DFT-r2SCAN run on La3Pt2Sn4 (C2/m) finished: plasma energy = 2.50 eV, v_F,rms = 3.88 ×10⁵ m/s, bulk resistivity × electron mean free path = 32.0 ×10⁻¹⁶ Ω m², min. plasma freq. = 2.07 eV, plasma frequency along the direction where it is highest = 3.10 eV, figure of merit ρλ along the optimal transport axis = 21.3 ×10⁻¹⁶ Ω m²
DFT-r2SCAN run on LaCd2SnGe (I4mm) finished: ρλ product along [001] = 13.44 10⁻¹⁶ Ω m²
r2SCAN shifted to the HSE06 gap run on Cu2HgSiTeS3 (Cm) finished: refractive index n along [010] at λ = 589 nm = 3.09, index of refraction at 589 nm for light polarized perpendicular to the ab-plane = 3.11, refractive index along the a axis at 589 nm = 3.32
DFT-r2SCAN run on Ag3PS4 (Pmn21) finished: static dielectric constant ε_0 = 9.3
DFT-r2SCAN run on Zr2Nb3Ga4 (P21/c) (remark: metallic, and in good metals electrons carry most of the heat) finished: K/G = 1.70, longitudinal acoustic velocity = 5.92 km/s, transverse wave speed c_T = 3.40 km/s, average sound speed v_avg = 3.78 km/s, Debye temp. = 430 K, amorphous limit of the lattice thermal conductivity = 1.0 W/(m·K)
DFT-r2SCAN run on MgAlB14 (Imma), for T = 300 K (remark: metallic, and in good metals electrons carry most of the heat; the lattice part leaves out scattering by electrons, so may be too high) finished: intragrain lattice thermal conductivity along a for a grain size of 100 nm = 10 W/(m·K), lattice thermal conductivity along the b axis within a single 100 nm grain = 5.8 W/(m·K), c-axis lattice thermal conductivity of a single 100 nm grain = 7.4 W/(m·K)
r2SCAN + SOC run on YbAuSb (P63mc) (remark: The undoped crystal's own electrons and holes change the coefficient by 10 μV/K or more up to 10²¹ per cm³ at 300 K, up to 10²¹ at 600 K and up to 10²¹ at 900 K, and the second set's often at heavier doping and lower temperature too. Those values, of which some even have their sign reversed, hang on the overlap, and on giving electrons and holes the same relaxation time. r2SCAN can close a real gap) finished: thermopower S (undoped, T = 300 K) = -61 uV/K, thermopower S (undoped, T = 600 K) = -102 uV/K, thermopower S (undoped, T = 900 K) = -106 uV/K
DFT-HSE06 run on NbCo3Al2 (P4/mmm) finished: lowest zone-center optical phonon frequency (negative if imaginary) = 140.6 cm⁻¹
DFT-HSE06 run on PbMgSSe (R-3m), R3m ordered phase, 12% dissimilar pairs finished: formation enthalpy = -0.96 eV atom⁻¹
DFT-PBEsol run on palmierite-type Sr3V2O8 finished: atomic volume = 13.8 Å3/atom [experiment: volume = 14.10 Å³/atom (diffraction)]
HSE06 + SOC run on GaAlSb2 (I-42d) finished: intrinsic carrier concentration n_i at T = 600 K = 2.3e+14 cm⁻³, intrinsic carrier concentration n_i at T = 900 K = 2.9e+16 cm⁻³
DFT-HSE06 run on GaSbS (Cmc21) finished: theoretical electronic band gap E_g with SOC included = 0.00 eV
DFT-r2SCAN run on MgGa4Al3 (P4/mmm) finished: signed spin polarisation of the current (majority +, minority −) = 0.00 %, ω_p,min over all directions = 9.91 eV, largest principal plasma frequency = 10.91 eV, resistivity scaling figure of merit ρ_0 × λ = 6.5 10⁻¹⁶ Ω m², ρ_0λ along the optimal transport axis = 6.2 10⁻¹⁶ Ω m², resistivity scaling figure of merit ρ_0 × λ (worst axis) = 7.3 10⁻¹⁶ Ω m²
r2SCAN+rVV10 run on C3H7NO4 (Pna21) finished: C 2p orbital occupancy per atom = 2.8, occupied C 2p band center relative to the valence band maximum = -4.85 eV, H 1s orbital occupancy per atom = 0.6, occupied H 1s band center relative to the valence band maximum = -5.27 eV, O 2p orbital occupancy per atom = 4.6, occupied O 2p band center relative to the valence band maximum = -3.10 eV
DFT-r2SCAN run on Sr2RhAu (P21/m) finished: zz component of the Rh electric-field-gradient tensor in its principal axis system = 5.45 ×10²¹ V/m²
DFT-r2SCAN run on SrYAl3O7 (Cmm2) (remark: signs depend on the cell's orientation) finished: r33 = 0.69 pm/V, r13 = 0.46 pm/V, r51 = 0.22 pm/V, r23 = 0.18 pm/V, r42 = -0.17 pm/V
DFT-r2SCAN run on YAuRu2O6 (P1) finished: crystallographic density D_x = 7.45 g cm⁻³, signed distance to the hull of all other phases (positive above) = 93 meV atom⁻¹, atomisation energy per atom = 5.36 eV atom⁻¹, density of states at the Fermi energy = 0.17 per eV per atom
DFT-r2SCAN run on Zr2Pt2GaAl (P-6m2) finished: ρλ product along [001] = 4.710 10⁻¹⁶ Ω m²
DFT-HSE06 run on beta-SiC, (P_Si + O_C) complex finished: total magnetic moment in charge state +3 = 0 μB, total magnetic moment in charge state +2 = 1 μB, total magnetic moment in charge state +1 = 0 μB
DFT-r2SCAN run on YPdSn3 (I4mm) finished: volume-normalized absorption cross section of a small nanosphere in water (400–700 nm) = 11 μm²/μm³, volume-normalized absorption cross section of a small nanosphere in water (700–1350 nm) = 3.5 μm²/μm³
DFT (LDA) run on Cu7Zn9(210) (Pm-3m) finished: γ_surf = 1.65 J/m^2
DFT-r2SCAN run on Hf4TiIn3 (P4/mmm) finished: ρ × λ (worst axis) = 32.5 ×10⁻¹⁶ Ω m²
r2SCAN+rVV10 run on AgInSnSe4 (I-4) finished: Bader partial charge averaged over Ag sites = 0.30 e, Bader partial charge averaged over In sites = 1.12 e, Bader partial charge averaged over Sn sites = 1.25 e, Bader partial charge averaged over Se sites = -0.67 e
BEEF-vdW run on GaTeSiAs, sheet, two layers, turned 180°, Te over Si (remark: doubtful) finished: ionization energy = 5.61 eV